DFT results

According to MVS, PdRuGe₂Si₂ (#166) has a mean density of states in a window of roughly ±0.2 eV centred on EF of 0.359 states/eV per atom.

At the OFR2 level, AlTe₃ (#63) shows a mean density of states in a window of roughly ±0.2 eV centred on EF of 0.418 states/eV per atom.

At the SCAN level, gamma-MoC (ε_[11̄00] = +2%, uniaxial) shows a mean density of states in a window of roughly ±0.2 eV centred on EF of 0.200 states/eV per atom, an average Fermi velocity of 5.754 10⁵ m/s, an E(ε) − E(0) of 7.669 meV/atom and a stress along the uniaxial loading direction (positive for tension) of 10.99 GPa.

At the r2SCAN level, IrY₃ (#63) (at a pressure of 4 GPa) shows a mean density of states in a window of roughly ±0.2 eV centred on EF of 0.932 states/eV per atom.

According to HSE06, PtSnWS₆ (#156) (lattice fixed to that of VSnPtS₆) has a mean density of states in a window of roughly ±0.2 eV centred on EF of 0.118 states/eV per atom.

At the PBEsol level, AlNi₆Ti₅(001) (#71) (17.9 Å thick) shows a mean density of states in a window of roughly ±0.2 eV centred on EF of 1.134 states/eV per atom.

According to r²SCAN+SOC, V2Re7 (P-3m1) has a mean density of states in a window of roughly ±0.2 eV centred on EF of 0.754 states/eV per atom.

According to r²SCAN+SOC, Os₂Ca₂Ge₂C (#12) (+1.2% shear deformation between [010] and [001]) has a mean density of states in a window of roughly ±0.2 eV centred on EF of 0.332 states/eV per atom.

At the OFR2 level, beta-Nb₂C (#162) (at a pressure of 3 GPa) shows a mean density of states in a window of roughly ±0.2 eV centred on EF of 0.428 states/eV per atom.

At the PBEsol level, the (11-20) surface of Co3PtCu3 (R3m) (6.4 Å film) shows a mean density of states in a window of roughly ±0.2 eV centred on EF of 0.997 states/eV per atom, an electron spin polarization in an energy window around EF of -66.73 % and a largest local spin magnetic moment μ_spin of 1.942 μB.

According to HSE06, ordered ScAs₀.₅Sb₀.₅ (#166) has a mean density of states in a window of roughly ±0.2 eV centred on EF of 0.117 states/eV per atom.

According to HSE06, In₂Cu₂Sr (#139) (lattice fixed to that of SrIr₂In₂) has a mean density of states in a window of roughly ±0.2 eV centred on EF of 0.405 states/eV per atom.

At the r²SCAN+SOC level, Mo₃Ta₃C₄ (#99) shows a mean density of states in a window of roughly ±0.2 eV centred on EF of 0.493 states/eV per atom.

According to r2SCAN, Pd₃CoHf₂Ge₃ (#38) (lattice fixed to that of Ti₂CoPd₃Ge₃) has a mean density of states in a window of roughly ±0.2 eV centred on EF of 0.411 states/eV per atom, an electron spin polarization in an energy window around EF of 8.63 % and a largest local spin magnetic moment μ_spin of 1.358 μB.

According to PBEsol, IrIn6 (P4/mmm) (remark: doubtful) has a mean density of states in a window of roughly ±0.2 eV centred on EF of 0.473 states/eV per atom.

At the r2SCAN level, CsCl-type AlFe (ε_[110] = +2%, uniaxial) shows a mean density of states in a window of roughly ±0.2 eV centred on EF of 0.933 states/eV per atom, an average Fermi velocity of 3.003 10⁵ m/s, an electron spin polarization in an energy window around EF of -80.77 %, a largest local spin magnetic moment μ_spin of 0.909 μB, an E(ε) − E(0) of -0.365 meV/atom and a stress along the uniaxial loading direction (positive for tension) of 0.849 GPa. Measurements on unstrained AlFe (Pm-3m) find an ordered moment of 0 μB (for Fe).

At the r²SCAN+SOC level, Ir2ZnAl (P4/mmm) shows a mean density of states in a window of roughly ±0.2 eV centred on EF of 0.239 states/eV per atom.

At the WC level, B1 NbC shows a mean density of states in a window of roughly ±0.2 eV centred on EF of 0.369 states/eV per atom and an average Fermi velocity of 8.030 10⁵ m/s.

According to HISS, Sn₂Ag₃Co₃ (#115) has a mean density of states in a window of roughly ±0.2 eV centred on EF of 0.195 states/eV per atom, an electron spin polarization in an energy window around EF of 4.26 % and a largest local spin magnetic moment μ_spin of 1.959 μB.

At the LDA+SOC level, Hf2WPd (P4/mmm) (+1.5% uniaxial strain along [110]) shows a mean density of states in a window of roughly ±0.2 eV centred on EF of 0.699 states/eV per atom and an average Fermi velocity of 3.851 10⁵ m/s.

According to r2SCAN, the (010) surface of Ba3Au4Cu2 (C2/m) (6.9 Å film) has a mean density of states in a window of roughly ±0.2 eV centred on EF of 0.356 states/eV per atom.

According to HISS, Ti2Nb2MoNi (P4mm) has a mean density of states in a window of roughly ±0.2 eV centred on EF of 0.764 states/eV per atom.

At the HSE06 level, CuPdCa₂ (#225) shows a mean density of states in a window of roughly ±0.2 eV centred on EF of 0.328 states/eV per atom, an average Fermi velocity of 8.547 10⁵ m/s, a VRH shear modulus G of 22.64 GPa, a VRH Young's modulus of 58.02 GPa, a C11 of 74.98 GPa and a C12 of 28.85 GPa.

At the PBEsol level, Ta4WC2N3 (P3m1) shows a mean density of states in a window of roughly ±0.2 eV centred on EF of 0.272 states/eV per atom, a VRH shear modulus G of 236.0 GPa, a VRH Young's modulus of 579.6 GPa, a C11 of 640.4 GPa, a C12 of 228.6 GPa and a C13 of 150.0 GPa.

At the HSE06 level, GaSc₃ (#194) shows a mean density of states in a window of roughly ±0.2 eV centred on EF of 0.904 states/eV per atom.

According to vdW-DF-C09, Al₂Co (#225) (lattice fixed to that of PtAl₂) has a mean density of states in a window of roughly ±0.2 eV centred on EF of 0.736 states/eV per atom, an average Fermi velocity of 5.037 10⁵ m/s and a largest local spin magnetic moment μ_spin of 0.000 μB.

At the TM level, VZn3 (Pm-3m) shows a mean density of states in a window of roughly ±0.2 eV centred on EF of 0.476 states/eV per atom and an average Fermi velocity of 3.752 10⁵ m/s.

At the r2SCAN level, ZnCu₃Y₂ (#166) (lattice fixed to that of Y₂Ir₃Zn) shows a mean density of states in a window of roughly ±0.2 eV centred on EF of 0.613 states/eV per atom, a direction-averaged Drude plasma frequency of 4.556 eV, an ab-plane unscreened plasma frequency of 4.245 eV, an intraband plasma frequency ωp (E ∥ c) of 5.123 eV, a (ρλ)_avg over directions of 12.23 10⁻¹⁶ Ω m² and a basal-plane resistivity scaling figure of merit (ρ0λ) of 13.73 10⁻¹⁶ Ω m².

According to TM, CoB (Pnma) has a mean density of states in a window of roughly ±0.2 eV centred on EF of 0.216 states/eV per atom.

According to MS0, Zr₄NiN₅ (#87) has a mean density of states in a window of roughly ±0.2 eV centred on EF of 0.300 states/eV per atom, an electron spin polarization in an energy window around EF of -25.17 % and a largest local spin magnetic moment μ_spin of 1.452 μB.

At the PBEsol level, NiNb₂ (#140) (ε_biax = +0.8% in the (100) plane) shows a mean density of states in a window of roughly ±0.2 eV centred on EF of 1.192 states/eV per atom, an E(ε) − E(0) of 1.641 meV/atom and an average in-plane normal stress (+ tensile, − compressive) of 2.163 GPa.

At the LDA level, Ca2AgIn (P4/mmm) shows a mean density of states in a window of roughly ±0.2 eV centred on EF of 0.632 states/eV per atom.